Calculations on NiAs-type MnSe [P63/mmc] with r²SCAN yield a theoretical least direct gap of 1.64 eV. As measured, MnSe (F-43m) has a band gap of 3.4 eV (film).
With r2SCAN+rVV10, we obtain for NbO₂(ClO₂) [Cc] (remark: without LO-TO splitting) a highest zone-center phonon of 970 cm⁻¹.